Calculated properties

formula; symmetry; case; functional; result; lab value
CsCl-type ScPd; -; -; r2SCAN meta-GGA; "S_vib at 50 K 12.6 J/(mol K); S_vib at 100 K 32.6 J/(mol K); S_vib at 200 K 61.6 J/(mol K); S_vib at 298 K 80.2 J/(mol K); S_vib at 600 K 114.4 J/(mol K); S_vib at 1000 K 139.6 J/(mol K)"; -
Ge1 S2 Te1 Y4; P2/m; -; r2SCAN meta-GGA; "energy above the hull (EAH) 58 meV/atom; cohesive energy 5.38 eV atom⁻¹; total density of states (TDOS) at E_F 0.32 per eV per atom; unenhanced Sommerfeld coefficient γ 5.92 mJ/(mol K²); density ρ 5.29 g/cm3; formation energy per atom including spin-orbit coupling -1.810 eV atom⁻¹"; -
Ni1 S8 Ta4; P63/mmc; -; r2SCAN meta-GGA; "energy above the hull (EAH) 0.0 meV/atom; cohesive energy 5.79 eV atom⁻¹; total density of states (TDOS) at E_F 0.27 per eV per atom; unenhanced Sommerfeld coefficient γ 8.2 mJ/(mol K²); density ρ 7.47 g/cm3; formation energy per atom including spin-orbit coupling -1.166 eV atom⁻¹"; -
Mg2 Mn1 O4; Cmmm; -; r2SCAN+U; "isochoric molar heat capacity at 50 K 5.6 J/(mol K); isochoric molar heat capacity at 100 K 28.7 J/(mol K); isochoric molar heat capacity at 200 K 88.2 J/(mol K); isochoric molar heat capacity at 298 K 123.9 J/(mol K); isochoric molar heat capacity at 600 K 158.9 J/(mol K); isochoric molar heat capacity at 1000 K 168.7 J/(mol K)"; -
Zr4V2CN5; P3m1; -; PBEsol+DMFT; γ 11.69 mJ/(mol K²); -
PrTiN2; Pmmn; -; r2SCAN, harmonic, at constant volume; constant-volume heat capacity at 298 K (r2SCAN, harmonic approximation) 79.6 J/(mol K); -
C1 Ge2 Sc2 Ti2; I4/mmm; -; r2SCAN meta-GGA; "energy above the hull (EAH) 26 meV/atom; cohesive energy 5.58 eV atom⁻¹; total density of states (TDOS) at E_F 0.52 per eV per atom; unenhanced Sommerfeld coefficient γ 8.54 mJ/(mol K²); density ρ 4.80 g/cm3"; -
Ni1 Se4 W1; P2/c; -0.75% strain applied along the [100] axis; PBEsol+DMFT; γ 12.276 mJ/(mol K²); -
Hf2 Na2 Te6 U1; C2/m; -; r2SCAN+rVV10; "energy above the hull (EAH) 34 meV/atom; cohesive energy 4.36 eV atom⁻¹; total density of states (TDOS) at E_F 0.35 per eV per atom; unenhanced Sommerfeld coefficient γ 9.1 mJ/(mol K²); density ρ 6.86 g/cm3; formation energy per atom including spin-orbit coupling -1.015 eV atom⁻¹"; -
Cr1 Rh1; Pmma; -; PBEsol+DMFT; γ 6.784 mJ/(mol K²); -
delta-titanium(II) hydride (TiH2); -; -; r2SCAN meta-GGA; "energy above the hull (EAH) 0.0 meV/atom; cohesive energy 3.66 eV atom⁻¹; total density of states (TDOS) at E_F 0.50 per eV per atom; unenhanced Sommerfeld coefficient γ 3.54 mJ/(mol K²); density ρ 3.88 g/cm3"; "density = 3.752 g/cm³ (fcc); TiH2 (phase not stated): cohesive energy = 3.59 eV per atom, Sommerfeld coefficient = 4.5 mJ/(mol K²)"
γ-Y2Si2O7; P21/c; -; r2SCAN meta-GGA; "volume V at T = 300 K 12.97 A^3/atom; crystal density (300 K) 4.03 g/cm3; bulk modulus without zero-point or thermal effects 142 GPa; bulk modulus at 0 K 140 GPa; bulk modulus at 300 K 139 GPa; Cp at 300 K 188 J/(mol K)"; "density = 4.04 g/cm³ (γ, theoretical (X-ray) density), bulk modulus = 112 GPa (γ, ceramic); Y2Si2O7 (C2/m): volume = 12.92 Å³/atom (280 K, diffraction)"